The electron affinity is 1.97 eV for tellurium and 0.18 eV for scandium.